First-principles data

Task: estimate the r2SCAN result for tetragonal La1 Pt1 Si3 in I4mm, #107.
Answer: unscreened plasma energy of free electrons 4.52 eV, least unscreened plasma energy over polarisations 2.84 eV, lowest plasmon 16.12 eV, sunlight absorbed by an opaque piece 45 %, daylight through a 10 nm film 20 % and width of hyperbolic range 0.00 eV

Q: What does r2SCAN+rVV10 give for trigonal B2 Mo1 S4 in P3m1, #156?
A: The net moment is 0.00 μB/atom.

Experimentally, K2O (cubic, Fm-3m) has a formation enthalpy of -363 kJ/mol.
Q: What does LDA give for tetragonal dipotassium oxide in P4_2/mnm, #136?
A: The energy of formation is -1.37 eV/atom.

Q: What does r2SCAN give for orthorhombic Al1 Ga2 Mg1 in Pnma, #62?
A: The field gradient Vzz (Mg) is 0.35 ×10²¹ V/m², the field gradient's asymmetry (Mg) is 0.49, the quadrupole coupling size (Mg) is 1.66 MHz, the highest NQR line (Mg) is 0.479 MHz, the field gradient Vzz (Al) is -1.37 ×10²¹ V/m² and the field gradient's asymmetry (Al) is 0.99.

Task: estimate the r2SCAN+rVV10 with HSE06 band edges result for Co on the Mg site in tetragonal ordered Mg0.25Cd0.25Zn0.5Te in I-42m, #121 (in the growth environment that most promotes this defect) (remark: further charges may be stable).
Answer: formation energy with Fermi level at valence band top (charge +2) 1.23 eV, formation energy with Fermi level at valence band top (charge +1) 0.49 eV, formation energy with Fermi level at valence band top (charge 0) 0.36 eV, formation energy with Fermi level at valence band top (charge -1) 1.98 eV and formation energy with Fermi level at valence band top (charge -2) 5.13 eV

Q: What does r2SCAN+rVV10 give for tetragonal Hf2 Pt1 Se2 in I4/mmm, #139?
A: The net moment is 0.00 μB/atom.

When CuV2O6 (P-1) is measured, the ordered moment is 0.7 μB (triclinic, for Cu, 0 K, powder neutron diffraction with NMR extrapolation).
Q: What does LC-ωPBE give for triclinic copper metavanadate in P-1, #2?
A: The largest spin moment on one atom is 0.736 μB.

Q: What does r2SCAN give for tetragonal Ag1 Ni1 Zn2 in P4/mmm, #123?
A: The energy of formation is -0.14 eV/atom.

Q: What does r2SCAN give for monoclinic Au3 Ba1 Si2 in C2/m, #12?
A: The bulk modulus is 78 GPa.

Q: What does r2SCAN give for rhombohedral Ge4 Pt2 Rh1 in R-3m, #166?
A: The states at the Fermi level per eV per atom of its element (Rh 4d) is 0.45, the states at the Fermi level per eV per atom of its element (Pt 5d) is 0.23, the states at the Fermi level per eV per atom of its element (Ge 4s) is 0.069 and the states at the Fermi level per eV per atom of its element (Ge 4p) is 0.26.

Task: estimate the r2SCAN+SOC result for p-type conduction in monoclinic ordered Sr0.5Ca0.5O2 in C2, #5.
Answer: highest power factor over relaxation time (300 K) 9.5 ×10¹⁰ W/(m K² s), highest power factor over relaxation time (600 K) 25 ×10¹⁰ W/(m K² s) and highest power factor over relaxation time (900 K) 32 ×10¹⁰ W/(m K² s)

Q: What does r2SCAN+rVV10 with HSE06 band edges give for a vacant Zn site in monoclinic zinc phosphorus trisulfide in C2/m, #12 (in the growth environment that most promotes this defect)?
A: The formation energy with Fermi level in mid gap is -0.19 eV.

Q: What does PBEsol give for hexagonal MnCoGe in P63/mmc?
A: The lowest optical phonon at the zone centre (negative if imaginary) is 98.75 cm⁻¹.

Q: What does r2SCAN give for tetragonal Ir1 O4 Ta1 in I4_1md, #109 (evaluated at temperature T = 300 K)?
A: The frequency below which heat is carried (50%) is 59 cm-1 and the frequency below which heat is carried (90%) is 184 cm-1.

Q: What does r2SCAN give for Fe2CoRh9 in P4/mmm?
A: The energy of formation is -0.06 eV/atom.

Q: What does r2SCAN give for tetragonal Cu1 Mg5 Zn1 in P4/mmm, #123?
A: The field gradient Vzz (Cu) is 0.85 ×10²¹ V/m², the field gradient's asymmetry (Cu) is 0.00, the quadrupole coupling size (Cu) is 4.53 MHz, the highest NQR line (Cu) is 2.26 MHz, the field gradient Vzz (Zn) is -0.79 ×10²¹ V/m² and the field gradient's asymmetry (Zn) is 0.00.

Q: What does r2SCAN give for tetragonal Ag3 Au1 Ba2 In4 in P-4m2, #115?
A: The states at the Fermi level per eV per atom of its element (Ba 5d) is 0.73, the states at the Fermi level per eV per atom of its element (Ag 4d) is 0.061, the states at the Fermi level per eV per atom of its element (Au 5d) is 0.099, the states at the Fermi level per eV per atom of its element (In 5s) is 0.052 and the states at the Fermi level per eV per atom of its element (In 5p) is 0.80.

Q: What does HSE06 give for tetragonal ordered CuBr0.5Cl0.5 in I-42d, #122?
A: The calculated least direct gap is 2.31 eV and the calculated band gap with spin-orbit coupling is 2.29 eV.

Task: estimate the r2SCAN result for hexagonal Ba1 In2 in P6_3/mmc, #194.
Answer: bulk modulus 34 GPa

Task: estimate the r2SCAN+rVV10 result for orthorhombic Au2 K1 S4 Sb1 in I222, #23.
Answer: mean electron mass 1.10 m_e

Q: What does r2SCAN give for a neutral vacant Se site in monoclinic Os1 Sb1 Se1 in P2_1/c, #14 (Se-rich limit)?
A: The defect formation energy is 4.72 eV.

Task: estimate the r2SCAN result for Sc2MgGa in Fm-3m.
Answer: shear modulus 41.6 GPa, Young's modulus 104 GPa, Poisson ratio 0.25, density 3.78 g/cm³, hydrostatic bulk modulus 68.7 GPa and universal anisotropy index 3.5

Q: What does r2SCAN+rVV10 give for triclinic C30H35N3O4 in P1, #1?
A: The distance to the next valence band is 0.21 eV.

Task: estimate the PET-OMAD-S (machine-learned potential) result for monoclinic Hg1 Pb1 S1 Se1 in P2/m, #10.
Answer: shear modulus (Hill average) 21.91 GPa, Young's modulus (Hill average) 58.61 GPa, Poisson's ratio (Hill average) 0.338, longitudinal speed of sound in a polycrystal 3.169 km/s, transverse speed of sound in a polycrystal 1.569 km/s and elastic Debye temperature 181.3 K

Q: What does r2SCAN with HSE06 band edges give for a native O interstitial in rhombohedral In1 O3 Sc1 in R-3, #148 (in the growth environment that most promotes this defect)?
A: The formation energy with Fermi level at valence band top (charge +2) is 1.30 eV, the formation energy with Fermi level at valence band top (charge +1) is 1.75 eV, the formation energy with Fermi level at valence band top (charge 0) is 2.69 eV, the formation energy with Fermi level at valence band top (charge -1) is 5.88 eV and the formation energy with Fermi level at valence band top (charge -2) is 8.76 eV.

Q: What does r2SCAN+rVV10 give for orthorhombic Cr1 Rb2 Se3 in Cmcm, #63?
A: The magnetisation is 0.13 T and the spin polarisation at Fermi level is 100 %.

Task: estimate the r2SCAN+rVV10 result for hexagonal Ba6 Pd1 Sb2 in P-62m, #189.
Answer: density 5.45 g/cm³

Q: What does HSE06 give for cubic Al1 C1 Ti3 in Pm-3m, #221?
A: The density of states within about 0.4 eV of the Fermi level is 0.448 states/eV per atom.

Task: estimate the r2SCAN result for hexagonal tricalcium silicate in P6_3mc, #186 (remark: signs depend on the cell's orientation).
Answer: Pockels coefficient (r33) 1.90 pm/V, Pockels coefficient (r13) -0.81 pm/V and Pockels coefficient (r51) -0.52 pm/V

Q: What does r2SCAN+U give for rhombohedral Co1 O3 Pd1 in R-3, #148?
A: The nearest neighbours (Co–O) is 1.99 Å and the nearest neighbours (Pd–O) is 2.01 Å.

Task: estimate the r2SCAN result for Ca3AgIn2 in Cmmm (remark: metallic, and in good metals electrons carry most of the heat).
Answer: bulk over shear modulus 2.64, longitudinal sound speed 3.54 km/s, transverse sound speed 1.78 km/s, mean sound speed 1.99 km/s, Debye temperature 197 K and minimum lattice thermal conductivity 0.44 W/(m K)

Task: estimate the r2SCAN with HSE06 band edges result for Cl on O's site in NdB3O6 in C2/c (site 8f at 0.2 0.41 0.5, in the growth that favours it most).
Answer: formation energy with Fermi level at valence band top (charge +1) -1.76 eV, formation energy with Fermi level at valence band top (charge 0) 3.82 eV and formation energy with Fermi level at valence band top (charge -1) 8.21 eV